Calculated properties

Experiment gives BP (F-43m) a linear thermal expansion coefficient of 3.2 10⁻⁶/K (zinc blende, 300 K, single-crystal XRD plus neutron powder diffraction), a heat capacity of 30.25 J/(mol K) (zincblende, 298.15 K) and a standard entropy of 6.4 cal/(mol K) (cubic, 298 K). Calculations on zinc-blende boron phosphide (BP) with GGA-PBEsol yield an orientation-averaged linear thermal expansion coefficient α$_L$(300 K) of 2.841 ×10⁻⁶ K⁻¹, an overall Grueneisen parameter (T = 300 K) of 0.685, a constant-pressure heat capacity (Cp) at 300 K of 29.36 J/(mol K) and a S at 298.15 K of 19.956 J/(mol K).

Experiment gives NaBr (Fm-3m) at ambient pressure a linear thermal expansion coefficient of 41.8 10⁻⁶/K (300 K), a Grüneisen parameter of 1.72, a heat capacity of 51.38 J/(mol K) (298 K) and a standard entropy of 20.1 cal/(mol K) (298 K, heat capacity integration). With GGA-PBEsol, we obtain for B1 sodium bromide (NaBr) (at 2 GPa) an orientation-averaged linear thermal expansion coefficient α$_L$(300 K) of 26.84 ×10⁻⁶ K⁻¹, an overall Grueneisen parameter (T = 300 K) of 1.515, a constant-pressure heat capacity (Cp) at 300 K of 49.90 J/(mol K) and a S at 298.15 K of 79.90 J/(mol K).

In the lab, RbI (Fm-3m) shows a linear thermal expansion coefficient of 43.1 10⁻⁶/K (298 K), a Grüneisen parameter of 1.511 (rock salt, single crystal, 298 K), a heat capacity of 53.2 J/(mol K) (298.15 K, evaluated compilation) and a standard entropy of 118 J/(mol K) (cubic, 298 K). With PET-OMAD-S (machine-learned potential), we obtain for rock-salt RbI (Fm-3m) an orientation-averaged linear thermal expansion coefficient α$_L$(300 K) of 43.88 ×10⁻⁶ K⁻¹, an overall Grueneisen parameter (T = 300 K) of 1.673, a constant-pressure heat capacity (Cp) at 300 K of 52.86 J/(mol K) and a S at 298.15 K of 120.52 J/(mol K).

In the lab, InSb (F-43m) shows a linear thermal expansion coefficient of 5.37 10⁻⁶/K (295 K), a Grüneisen parameter of 0.8, a heat capacity of 49.5 J/(mol K) (298.15 K) and a standard entropy of 86.2 J/(mol K) (zincblende, 298 K). Calculations on zinc-blende indium antimonide (InSb) with GGA-PBEsol yield an orientation-averaged linear thermal expansion coefficient α$_L$(300 K) of 5.123 ×10⁻⁶ K⁻¹, an overall Grueneisen parameter (T = 300 K) of 0.568, a constant-pressure heat capacity (Cp) at 300 K of 48.48 J/(mol K) and a S at 298.15 K of 88.92 J/(mol K).

With PET-OMAD-S (machine-learned potential), we obtain for NaZnAs (P4/nmm, No. 129) an orientation-averaged linear thermal expansion coefficient α$_L$(300 K) of 25.45 ×10⁻⁶ K⁻¹, an overall Grueneisen parameter (T = 300 K) of 1.500, a constant-pressure heat capacity (Cp) at 300 K of 74.37 J/(mol K) and a S at 298.15 K of 111.84 J/(mol K).

As measured, LaTe (Fm-3m) has a linear thermal expansion coefficient of 18 10⁻⁶/K (293 to 573 K, X-ray). With GGA-PBEsol, we obtain for rock-salt LaTe (Fm-3m) an orientation-averaged linear thermal expansion coefficient α$_L$(300 K) of 11.52 ×10⁻⁶ K⁻¹, an overall Grueneisen parameter (T = 300 K) of 1.706, a constant-pressure heat capacity (Cp) at 300 K of 50.60 J/(mol K) and a S at 298.15 K of 89.76 J/(mol K).

When Li (Im-3m) is measured, the linear thermal expansion coefficient is 46.37 10⁻⁶/K (298 K), the Grüneisen parameter is 0.9 (bcc), the heat capacity is 24.77 J/(mol K) (298.15 K) and the standard entropy is 29 J/(mol K) (cubic). With PET-OMAD-S (machine-learned potential), we obtain for Li (Im-3m) an orientation-averaged linear thermal expansion coefficient α$_L$(300 K) of 38.84 ×10⁻⁶ K⁻¹, an overall Grueneisen parameter (T = 300 K) of 0.828, a constant-pressure heat capacity (Cp) at 300 K of 23.39 J/(mol K) and a S at 298.15 K of 28.07 J/(mol K).

Calculations on KNa3Cl4 (Pm-3m) with GGA-PBEsol yield an orientation-averaged linear thermal expansion coefficient α$_L$(300 K) of 42.35 ×10⁻⁶ K⁻¹, an overall Grueneisen parameter (T = 300 K) of 1.823, a constant-pressure heat capacity (Cp) at 300 K of 206.00 J/(mol K) and a S at 298.15 K of 314.48 J/(mol K).

Calculations on TaV (Pm-3m, No. 221) with PET-OMAD-S (machine-learned potential) yield an orientation-averaged linear thermal expansion coefficient α$_L$(300 K) of 8.537 ×10⁻⁶ K⁻¹, an overall Grueneisen parameter (T = 300 K) of 1.683, a constant-pressure heat capacity (Cp) at 300 K of 48.30 J/(mol K) and a S at 298.15 K of 73.58 J/(mol K).

Calculations on ordered NaI$_{0.5}$Br$_{0.5}$ (P4/mmm, No. 123) with GGA-PBEsol yield an orientation-averaged linear thermal expansion coefficient α$_L$(300 K) of 46.53 ×10⁻⁶ K⁻¹, an overall Grueneisen parameter (T = 300 K) of 1.918, a constant-pressure heat capacity (Cp) at 300 K of 52.76 J/(mol K) and a S at 298.15 K of 95.04 J/(mol K).

With GGA-PBEsol, we obtain for zinc-blende Si$_{0.5}$Ge$_{0.5}$ (F-43m, No. 216) an orientation-averaged linear thermal expansion coefficient α$_L$(300 K) of 4.134 ×10⁻⁶ K⁻¹, an overall Grueneisen parameter (T = 300 K) of 0.599, a constant-pressure heat capacity (Cp) at 300 K of 21.59 J/(mol K) and a S at 298.15 K of 25.63 J/(mol K).

In experiments on Si (Fd-3m), the linear thermal expansion coefficient is 2.6 10⁻⁶/K (substrate), the Grüneisen parameter is 0.44 (diamond), the heat capacity is 20 J/(mol K) (cubic, single crystal) and the standard entropy is 18.83 J/(mol K) (298.15 K). Calculations on silicon-I (Si) with PET-OMAD-S (machine-learned potential) yield an orientation-averaged linear thermal expansion coefficient α$_L$(300 K) of 1.879 ×10⁻⁶ K⁻¹, an overall Grueneisen parameter (T = 300 K) of 0.298, a constant-pressure heat capacity (Cp) at 300 K of 20.10 J/(mol K) and a S at 298.15 K of 20.20 J/(mol K).